DFT results

With HSE, we obtain for hexagonal BiInNi in No. 186 a bulk modulus of 69 GPa. Calculations on monoclinic Mn₉Nb₂Y in No. 12 with r²SCAN yield a bulk modulus of 82 GPa. With r²SCAN, we obtain for cubic Co₅Sc in No. 216 a bulk modulus of 166 GPa. Calculations on Hf5Fe4Zn in P4/mmm with r²SCAN yield a bulk modulus of 141 GPa. Calculations on Sc5SeS4 in Immm with r²SCAN yield a bulk modulus of 102 GPa. With r2SCAN+rVV10, we obtain for Ho3AsSeS in Imm2 a bulk modulus of 95 GPa. With r²SCAN, we obtain for PtZnSb in F-43m a bulk modulus of 122 GPa. With SevenNet-0 (machine-learned potential), we obtain for tetragonal Co₆TiTaSc₄ in No. 139 a bulk modulus of 138 GPa. With r²SCAN, we obtain for tetragonal VLi₂N₂ in No. 137 a bulk modulus of 114 GPa. With r²SCAN, we obtain for trigonal MoY₂Ba₃O₉ in No. 164 a bulk modulus of 130 GPa. Calculations on trigonal TaTiN in No. 164 with r²SCAN yield a bulk modulus of 243 GPa. With r²SCAN, we obtain for orthorhombic HfCoCuS₄ in No. 74 a bulk modulus of 101 GPa. With r2SCAN+rVV10, we obtain for triclinic C₁₆H₃₀Al₂N₂O₂ in No. 2 a bulk modulus of 12 GPa. Calculations on CrAu4 in I4/m with r²SCAN yield a bulk modulus of 144 GPa. Calculations on monoclinic Ir₅Co in No. 12 with r²SCAN yield a bulk modulus of 336 GPa. Calculations on tetragonal InZnLa₂ in No. 123 with r²SCAN yield a bulk modulus of 49 GPa. Calculations on AlB2-type tantalum diboride with r²SCAN yield a bulk modulus of 317 GPa. In experiments on it, the bulk modulus is 336.3 GPa (AlB2-type hexagonal, powder, equation of state from high-pressure X-ray diffraction). Calculations on Co2As2O7 in Cc with r2SCAN+U yield a bulk modulus of 102 GPa. Calculations on orthorhombic Ag₅PdY₆ in No. 65 with r²SCAN yield a bulk modulus of 76 GPa. With r²SCAN, we obtain for orthorhombic VSrTlO₄ in No. 19 a bulk modulus of 65 GPa. Calculations on SrPt2GeAl in I-4m2 with HSE03 yield a bulk modulus of 96 GPa. With r²SCAN, we obtain for tetragonal Pd₉Mn₂Sc in No. 123 a bulk modulus of 161 GPa. Calculations on monoclinic Ba₂GeSe₂S₂ in No. 11 with r2SCAN+rVV10 yield a bulk modulus of 34 GPa. Calculations on monoclinic La₆As₂PSe₃ in No. 12 with r2SCAN+rVV10 yield a bulk modulus of 74 GPa. Calculations on triclinic FeSr₂N₂ in No. 2 with r²SCAN yield a bulk modulus of 74 GPa. Calculations on zircon erbium orthovanadate with LAK yield a bulk modulus of 150 GPa. When it is measured, the bulk modulus is 134 GPa (single crystal, single-crystal XRD in helium). Calculations on orthorhombic V₂TiO₄ in No. 74 with r2SCAN+U yield a bulk modulus of 190 GPa. With r²SCAN, we obtain for Mg4PdPt5 in Pmmm a bulk modulus of 152 GPa. Calculations on cubic InTa₃B in No. 221 with GGA-PBEsol yield a bulk modulus of 189 GPa. With r²SCAN, we obtain for orthorhombic Al₄Ni in No. 74 a bulk modulus of 110 GPa. With r²SCAN, we obtain for CrTi3S6 in R-3 a bulk modulus of 65 GPa. With r²SCAN, we obtain for Cr6CN3 in P1 a bulk modulus of 160 GPa.